Q: What does HSE06 give for CdCoKH₆ (P312, #149)?
A: The computed band gap is 3.43 eV.

Task: estimate the r2SCAN+U result for Cu₂LuO₄ (C2/c, #15).
Answer: computed band gap 0.73 eV

Task: estimate the rMGGAC result for MoTa₂ZrB₄ (Pmm2, #25).
Answer: computed band gap 0.00 eV

Task: estimate the HSE06 result for the Bi₃LiO₄At₂ (110) surface (Amm2, #38) (4.0 Å film).
Answer: computed band gap 2.71 eV

Q: What does HSE06 give for Rh₃Ti (Pm3̄m, #221) (+3% uniaxial strain along [111])?
A: The computed band gap is 0.00 eV.
Measurements on unstrained Rh3Ti (Pm-3m) find a band gap of 0 eV (a metal, no gap).

Q: What does HSE06 give for MoCrN₂ (P6₃/mmc, #194)?
A: The computed band gap is 0.00 eV.

Q: What does HSE06 give for ErDy₂K₃O₆ (C2/m, #12) (remark: 4f levels left out)?
A: The computed band gap is 5.56 eV.

Task: estimate the HSE06 result for Cu2GaAlS4 (I-4).
Answer: computed band gap 2.61 eV

Q: What does HSE06 give for GeAs (Pbam)?
A: The computed band gap is 1.62 eV.
Measurements on GeAs (monoclinic layered, C2/m) find a band gap of 0.8 eV (single crystal, 77 K, scanning tunnelling spectroscopy).

Task: estimate the r²SCAN result for La4ScZn (P4/mmm).
Answer: computed band gap 0.00 eV

Q: What does LDA give for BiAu₃Te₄ (C2/m, #12) (on the lattice of Ag3BiTe4)?
A: The computed band gap is 0.00 eV.

Task: estimate the SCAN result for L12 Pt3Ag (Pm-3m) (+1% uniaxial strain along [110], other dimensions held).
Answer: computed band gap 0.00 eV

Q: What does HSE06+D3 give for SmPdH3 (Cmcm) (remark: 4f levels left out)?
A: The computed band gap is 0.00 eV.

Task: estimate the HSE06 result for YAgTe2 (P-421m).
Answer: computed band gap 1.48 eV

Q: What does LDA give for beta-MoB (Cmcm) (-0.5% biaxial strain in the (010) plane)?
A: The computed band gap is 0.00 eV.
In experiments on unstrained MoB (β, Cmcm), the band gap is 0 eV (metallic, no gap).

Q: What does HSE06 give for Hf₂Ba₃S₇ (Cmmm, #65)?
A: The computed band gap is 1.41 eV.

Task: estimate the SCAN result for Zn₂NbTi (P4/mmm, #123) (-2% uniaxial strain along [100]).
Answer: computed band gap 0.00 eV

Q: What does LDA give for AlSc₄AgSe₈ (P4̄2m, #111) (-2.4% uniaxial strain along [100])?
A: The computed band gap is 1.59 eV.

Task: estimate the HSE06 result for Co₂La₂Si (R3̄m, #166).
Answer: computed band gap 0.00 eV

Task: estimate the GGA-PBEsol result for Zn₅MgS₄Se₂ (P3m1, #156) (-1% biaxial strain in the (0001) plane).
Answer: computed band gap 1.57 eV

Task: estimate the r²SCAN result for K3GdSi2O7 (P63/mcm).
Answer: computed band gap 4.17 eV

Task: estimate the HSE06 result for CsRb2InI4 (P2/m).
Answer: computed band gap 3.71 eV

Q: What does r2SCAN+U+rVV10 give for OsCu₂RbCl₈ (P1̄, #2)?
A: The computed band gap is 0.00 eV.

Q: What does MS0 give for C₃H₆N₈ (P1̄, #2) (-1% biaxial strain in the (001) plane)?
A: The computed band gap is 4.51 eV.